Calculations on orthorhombic Sn$_4$SSe$_2$Te (Cmmm) with SevenNet-0 (machine-learned potential) yield a bulk modulus B of 44 GPa. Calculations on rock-salt TbN with r²SCANh yield a bulk modulus B of 174 GPa. In experiments on TbN (Fm-3m), the bulk modulus is 176 GPa (high-pressure X-ray powder diffraction to 43 GPa). Calculations on monoclinic Nd$_3$Si$_2$S$_8$I (C2/c) with r2SCAN yield a bulk modulus B of 53 GPa. With r2SCAN, we obtain for rhombohedral Ir$_3$Ca$_2$Si (R-3m) a bulk modulus B of 160 GPa. Calculations on rhombohedral NiIrGe$_2$Si$_2$ (R-3m) with MACE-MPA-0 (machine-learned potential) yield a bulk modulus B of 154 GPa. With r2SCAN, we obtain for tetragonal GaZnNi$_2$ (P4/mmm) a bulk modulus B of 173 GPa. Calculations on monoclinic AlMg$_2$Ac$_5$Si$_2$N$_{10}$ (P2$_1$/m) with r²SCAN+rVV10 yield a bulk modulus B of 141 GPa. With r2SCAN, we obtain for hexagonal ZnYGe (P6$_3$/mmc) a bulk modulus B of 87 GPa.